We ran r²SCAN on the (1 1 2) face of tetragonal Sr2Au3Ga4Si (space group P-4m2) (AuGa-terminated, with Sr2AuGa2Si beneath) and found that its work function is 3.81 eV.

When tetragonal La4Rh2Pd (space group I-42d) is calculated with r²SCAN, the electrons per atom (filled shells, Pd 4d) is 9.2 and the band centre from the Fermi level (filled shells, Pd 4d) is -3.55 eV.

When the (10-14) face of hexagonal Mo4N3H (space group P63/mmc) is calculated with GGA-PBEsol, the surface energy is 2.62 J/m².

When orthorhombic Sr17Ti14O45 (space group Pmm2) is calculated with r2SCAN+U, the share of the equilibrium shape on its main form of face is 62 %.

We ran r2SCAN+rVV10 on a fcc Ag(111)/orthorhombic Ru2Si(010) stack and found that its work of separation is 2.67 J/m², its shortest distance across is 2.54 Å and its contact potential is -0.344 eV.

When monoclinic C4H4KN3O5 (space group P21/c) is calculated with r2SCAN+rVV10, the electron mass (at 2° from a) is 1.9 m_e, the electron mass (at 2° from the normal to the ab plane) is 7.5 m_e and the electron mass (along b) is 20 m_e.

In the lab, CaFe2O4 (Pnma) shows a formation enthalpy of -1476.5 kJ/mol (298 K). When CaFe2O4 (space group P21) is calculated with HSE, the formation energy is -2.14 eV per atom.

When monoclinic VO2 (space group C2/c) (T/K = 300) is calculated with r2SCAN+U, the frequency below which heat is carried in 100 nm grains (50%) is 117 cm-1 and the frequency below which heat is carried in 100 nm grains (90%) is 286 cm-1.

We ran HSE06 with r2SCAN's spin-orbit shift on monolayer Mo0.25W0.75S2 stacked on monolayer WSSe and found that its theoretical lower sheet's gap is 1.90 eV and its theoretical upper sheet's gap is 2.05 eV.

When a complex of a selenium atom occupying an arsenic lattice site and a silicon atom occupying a gallium lattice site in GaAs is calculated with HSE, the net spin moment (charge +2) is 0 μB and the net spin moment (charge 0) is 0 μB.

When tetragonal CdF2 (space group P42/mnm) is calculated with r²SCAN, the net magnetic moment is 0.00 μB per atom.

We ran GGA-PBEsol on GaAl2B2N5 (space group Imm2) and found that its static dielectric constant is 10.5.

When GaAlSb2 (space group I-42d) is calculated with r2SCAN+rVV10, the lattice thermal conductivity in its best direction at 300 K by the Boltzmann equation in r2SCAN is 42.77 W/(m K).

Experimentally, KSO4 (P-1) has a volume of 14.60 Å³/atom (diffraction). We ran vdW-DF-cx on triclinic KSO4 (space group P-1) and found that its volume is 14.4 Å³ per atom.

We ran PBEsol+DMFT on the (0 0 1) face of monoclinic Ni3Cu4 (space group C2/m) (5.2 Å thick layer) and found that its theoretical band gap is 0.00 eV.

We ran PBEsol+DMFT on a copper atom occupying a scandium lattice site (site 2 of 3) in B-type Sc2O3 (space group C2/m) (1 of 12 replaced) and found that its largest lasting moment of a d shell in the paramagnet is 0.000 μB and its largest instantaneous moment of a d shell is 0.820 μB.